Simulation summary

the sodium manganese platinum silicide Na2MnPt9Si5 (C2, No. 5) was studied in r²SCAN, where its volume equals 18 Å³/atom. H_i in strontium zirconium oxide Sr2Zr7O16 (R-3, No. 148) (in the growth that favours it most) was studied in r2SCAN with HSE06 band edges (remark: further charges may be stable), where its formation energy with Fermi level at valence band top (charge +1) equals -1.92 eV and its formation energy with Fermi level at valence band top (charge -1) equals 5.30 eV. the yttrium indium copper oxide Y2InCu3O6 (C2/m, No. 12) was studied in r2SCAN+D3(BJ)-ATM, where its static dielectric constant equals 10. Within r²SCAN, ScMg5Pt6 intermetallic (Cmmm, No. 65) is found to have an electrons per atom (filled shells, Sc 3d) of 1.9, a band centre from the Fermi level (filled shells, Sc 3d) of -3.30 eV, an electrons per atom (filled shells, Pt 5d) of 9.3 and a band centre from the Fermi level (filled shells, Pt 5d) of -3.54 eV. barium molybdate(VI) (Cmcm, No. 63) was studied in LDA, where its volume equals 18 Å³/atom. When BaMoO4 (I41/a) is measured, the volume is 16.67 Å³/atom (298 K, diffraction). P63/mmc TaS2(0001) on I41/amd MoB(001) was studied in r2SCAN+rVV10, where its work of separation equals 1.30 J/m², its shortest distance across equals 1.94 Å and its contact potential equals 1.44 eV. Within HSE06+D3, a sheet of Hf4ZrSe10 (C2/m) (2 layers) is found to have a surface electron affinity of 4.9 eV. the beryllium zinc telluride BeZnTe2 (P-4m2, No. 115) (-0.8% uniaxial strain along [110]) was studied in r²SCAN, where its mean lattice thermal conductivity at 300 K equals 20.27 W/(m K), its lattice thermal conductivity across the c axis at 300 K equals 21.33 W/(m K), its lattice thermal conductivity along the c axis at 300 K equals 18.14 W/(m K) and its mean lattice thermal conductivity at 300 K with a single isotope of each element equals 22.40 W/(m K). Within r²SCAN, La2Pt4Ge3P (Pm, No. 6) is found to have an electrons per atom (filled shells, La 5d) of 2.2, a band centre from the Fermi level (filled shells, La 5d) of -2.92 eV, an electrons per atom (filled shells, La 4f) of 0.2, a band centre from the Fermi level (filled shells, La 4f) of -2.20 eV, an electrons per atom (filled shells, Pt 5d) of 8.9 and a band centre from the Fermi level (filled shells, Pt 5d) of -3.94 eV. Within r²SCAN, Y5Pd2Pt (I4/mcm) is found to have a mean Bader charge (Y) of 1.43 e, a mean Bader charge (Pd) of -2.03 e and a mean Bader charge (Pt) of -3.07 e. Within r2SCAN+rVV10 with HSE06 band edges, N_Te in antifluorite dipotassium telluride (in the growth that favours it most) is found to have a formation energy with Fermi level at valence band top (charge +2) of 1.49 eV, a formation energy with Fermi level at valence band top (charge +1) of 2.43 eV, a formation energy with Fermi level at valence band top (charge 0) of 3.11 eV and a formation energy with Fermi level at valence band top (charge -1) of 5.92 eV. Within r²SCAN, Ni2Ge (P63/mmc) (-1% biaxial strain in the (0001) plane) is found to have a volume of 11 Å³/atom. Within HSE06+D3, ordered AgIn0.5Ga0.5Po2 (I-4, No. 82) is found to have a density of 7.60 g/cm³ and an energy above competing phases of 59 meV/atom. Se_Cd in ordered CdSe0.75S0.25 (Pmn2_1, No. 31) (site 2a at 0 0.83 0.48) was studied in r2SCAN+rVV10 with HSE06 band edges (remark: further charges may be stable), where its zero phonon line (electron capture at charge +1) equals 1.19 eV, its relaxation energy (electron capture at charge +1) equals 0.49 eV, its mean phonon energy (electron capture at charge +1) equals 20 meV, its lower bound on the Huang Rhys factor (electron capture at charge +1) equals 25.1, its classical barrier to nonradiative capture (electron capture at charge +1) equals 0.25 eV and its emission peak if radiative (electron capture at charge +1) equals 0.70 eV. ordered InSe0.75S0.25 (Imm2, No. 44) was studied in EV93, where its computed widest gap near the Fermi level equals 1.043 eV and its computed gap between filled and empty levels equals 1.043 eV. Au (Fm-3m) was studied in MS2, where its volume equals 17 Å³/atom. In experiments on it, the volume is 16.88 Å³/atom (293 K, diffraction). Within r2SCAN+rVV10, K2TiI2Br4 (C2/m, No. 12) is found to have a distance to the next valence band of 0.01 eV. Within r²SCAN, yttrium orthoscandate (Imma, No. 74) (at 10 GPa) is found to have a volume of 12 Å³/atom. Within r²SCAN, CeMgTl intermetallic (P-62m, No. 189) is found to have a magnetic moment of 0.0 μB/atom. Within r2SCAN+rVV10, the potassium bismuth plutonium selenide K3BiPu3Se8 (R-3m, No. 166) is found to have a cohesive energy of 4.07 eV/atom, a density of 5.99 g/cm³ and a formation energy with spin-orbit coupling of -1.520 eV/atom. Within r²SCAN, CuSc6Se3S2 (C2/m, No. 12) is found to have an elastic constant (C46) of 16.9 GPa. IrCuZn4 intermetallic (Cmcm, No. 63) was studied in r²SCAN, where its interband ε2 (0.5 eV) equals 32, its interband ε2 (0.75 eV) equals 36, its interband ε2 (1 eV) equals 32, its interband ε2 (1.25 eV) equals 25, its interband ε2 (1.5 eV) equals 24 and its interband ε2 (2 eV) equals 22. Within r²SCAN, ZnAl2Te4 (I-4) is found to have a bulk modulus of 35 GPa. the potassium thallium selenide KTlSe (P2_1/m, No. 11) was studied in r2SCAN+rVV10, where its band centre from the valence band top (filled shells, Se 4p) equals -1.50 eV. Within r²SCAN, the lithium telluride Li3Te2 (P6/mmm, No. 191) is found to have a formation energy of -0.9 eV/atom. Within r²SCAN, Fe3GeC (C2/c, No. 15) is found to have a plasma frequency of 1.38 eV, a rms Fermi velocity of 2.03 ×10⁵ m/s, a resistivity times mean free path of 56.4 ×10⁻¹⁶ Ω m², a lowest plasma frequency of 1.10 eV, a highest plasma frequency of 1.56 eV and a resistivity times mean free path along best axis of 44.7 ×10⁻¹⁶ Ω m². Within r²SCAN, the chromium manganese phosphide Cr2MnP (I-4, No. 82) (no spin) is found to have a density of 7.13 g/cm³, a cohesive energy of 3.51 eV/atom and a states at Fermi level of 0.961 per eV per atom. Fe3Sb2O4Br4 (Cmce, No. 64) was studied in r2SCAN+U+rVV10, where its density equals 4.68 g/cm³. Within HSE, interstitial Fe diffusion in bixbyite yttrium sesquioxide (Ia-3, No. 206) (+3 charge state, unpaired electrons: 5) is found to have a migration barrier (in all three dimensions) of 1.49 eV. β-GaO(OH) (Pmn21) was studied in r²SCAN (remark: without LO-TO splitting), where its highest zone-center phonon equals 2801 cm-1. the zinc manganese fluoride ZnMnF5 (C2/c, No. 15) was studied in r2SCAN+U and HSE06, where its highest polar longitudinal frequency equals 732 cm-1. Within r2SCAN with HSE06 band edges, interstitial H in Bi2WO6 (Pca21) is found to have a unpaired electrons (charge +1) of 0.00, a unpaired electrons (charge 0) of 1 and a unpaired electrons (charge -1) of 0.00.